First-principles data

| crystal | space group | case | theory | remark | result | experiment |
|---|---|---|---|---|---|---|
| La₃ScIn₄ | P4/mmm | - | DFT-r2SCAN | - | ρ × λ (worst axis) 68.6 ×10⁻¹⁶ Ω m² | - |
| kesterite Cu₂ZnSnS₄ | - | - | DFT-r2SCAN | - | average volume per atom 19.8 Å3/atom | volume = 20.02 Å³/atom (293 K, diffraction) |
| Sb(SH)S | Pnma | - | r2SCAN+rVV10 | - | mh* along b 0.59 m_0; hole effective mass along the c axis 0.70 m_0; a-axis hole effective mass 1.4 m_0 | - |
| Sr₆CaZr(BO₃)₆ | R3̄ | at 300 K | DFT-r2SCAN | - | grain-interior phonon thermal conductivity parallel to a at 100 nm grain size 1.1 W m-1 K-1; lattice thermal conductivity along the b axis within a single 100 nm grain 1.1 W m-1 K-1; κL along c in a single 100 nm grain 1.4 W m-1 K-1 | - |
| EuZnSbF | P4/nmm | - | DFT-r2SCAN | - | electric field gradient Vzz at Eu 7.10 ×10²¹ V/m²; asymmetry parameter of the electric field gradient at Eu 0.01; unsigned quadrupole coupling constant (QCC) of Eu 155 MHz; position of the highest-frequency peak in the europium NQR spectrum 46.5 MHz; electric field gradient Vzz at Zn -1.37 ×10²¹ V/m²; asymmetry parameter of the electric field gradient at Zn 0.01 | - |
| LaV₃O₉ | P2₁/m | substitutional nitrogen on the oxygen site, site 4f at 0.39 0.59 0.56 | r2SCAN with HSE06 band edges | further charges may be stable | zero-phonon line energy E_ZPL for capture of an electron by the defect with charge 0 2.39 eV; Franck–Condon relaxation energy on electron trapping by the 0 charge state 0.80 eV; average phonon energy for electron capture in charge state 0 69 meV; lower limit on the Huang–Rhys factor for electron capture by a center of charge 0 11.6; classical barrier for nonradiative electron capture in the 0 charge state 0.78 eV; vertical emission energy for radiative electron capture by the 0 state 1.59 eV | - |
| RuSe₂ | Pa3̄ | - | DFT-r2SCAN | - | heat of formation -0.53 eV atom⁻¹ | formation enthalpy = -161.5 kJ/mol (pyrite type, 298 K) |
| BeIn2S4 | I-4 | - | DFT-HSE06 | - | computed energy band gap 2.93 eV | - |
| Ca2(OH)2BrCl | P3m1 | - | DFT-r2SCAN | - | effective mass of electrons 0.42 m_0 | - |
| GdB2 | P6/mmm | (10-11) surface, ending in B over Gd | DFT-r2SCAN | - | displacement of surface boron atoms away from the middle of the slab -0.34 Å | - |
| InS | Pnnm | +1% biaxial strain in the (001) plane, other dimensions held | DFT-r2SCAN | - | mean distance to the closest neighbouring atom 2.537 Å; shortest S–neighbor distance in the first coordination shell 2.537 Å; d_max from S to its first coordination shell 2.559 Å | - |
| TaW₃N₄ | C2 | - | DFT-PBEsol | - | average volume per atom 10.2 Å3/atom | - |
| BaIr₂F₁₂ | P1̄ | - | r2SCAN+rVV10 | - | elastic modulus c24 3.8 GPa; elastic modulus c25 -2.0 GPa; elastic modulus c26 -3.9 GPa; elastic modulus c34 -5.9 GPa; elastic modulus c35 2.0 GPa; elastic modulus c36 4.2 GPa | - |
| AgCSO3F3 | R-3 | holes | r2SCAN with spin–orbit coupling | - | thermoelectric power (TEP) at 900 K with doping of 1e+18 per cubic centimetre 762 uV/K; thermoelectric power (TEP) at 900 K with doping of 1e+19 per cubic centimetre 564 uV/K; thermoelectric power (TEP) at 900 K with doping of 1e+20 per cubic centimetre 365 uV/K; thermoelectric power (TEP) at 900 K with doping of 1e+21 per cubic centimetre 163 uV/K | - |
| hexagonal Gd₂O₃ | P3̄m1 | - | HSE06, on the structure from r2SCAN, of the electrons alone, at long wavelengths | - | optical anisotropy Δn 0.041; RI 2.034 | Gd2O3 (cubic, Ia-3): refractive index = 1.96 (single crystal, at 589 nm, 298 K) |
| Pb3O2Br2 | Pnma | - | r2SCAN+rVV10 and r2SCAN | - | Frohlich constant for electrons 2.61; conduction-band polaron binding energy 72 meV; conduction-band polaron mass 0.97 m_0; average LO phonon energy 26 meV | - |
| Cs2KOBr | P4/mmm | on the lattice of Cs2KOI | vdW-DF3-opt1 | - | computed direct gap Eg,dir 0.295 eV | - |
| Ti5VC3 | C2/m | - | DFT-r2SCAN | metallic, and in good metals electrons carry most of the heat | K/G 1.69; speed of longitudinal sound waves 8.77 km/s; transverse acoustic velocity 5.04 km/s; mean acoustic wave velocity 5.60 km/s; Debye characteristic temperature 714 K; minimum lattice thermal conductivity 1.9 W m-1 K-1 | - |
| Ba₈Y₄CuMo₃O₂₄ | I4/m | - | r2SCAN+U+rVV10 | - | magnetic moment 0.00 μ_B/atom | - |
| Bi₂CuPtO₆ | P2₁/c | - | r2SCAN+U | - | unsigned quadrupole coupling constant (QCC) of Cu 71.1 MHz; position of the highest-frequency peak in the copper NQR spectrum 35.7 MHz | - |
| Ag2SnF8 | C2/m | - | DFT-r2SCAN | - | minimum Sn–F interatomic distance 1.97 Å; minimum Ag–F interatomic distance 2.02 Å | - |
| NZP-type BaTi₄(PO₄)₆ | - | at 300 K | DFT-r2SCAN | - | cubic force at classical thermal amplitudes (% of harmonic) 12; percent 4-phonon contribution to τ⁻¹ of heat-carrying phonons 17; tunnelling contribution as a percentage of thermal conductivity 34 | - |
| wolframite-type ScNbO₄ | P2/c | (011) facet, O-terminated, with Sc beneath, from the bulk band edges | DFT-r2SCAN | - | E_vac − E_CBM 2.34 eV | - |
| Mg₄CdS₅ | I4̄m2 | cadmium-on-sulfur antisite, site 4f at 0 0.5 0.05 | r2SCAN with HSE06 band edges | - | (0/−) acceptor level above the valence band 3.58 eV; (0/−) acceptor level below the conduction band 0.16 eV | - |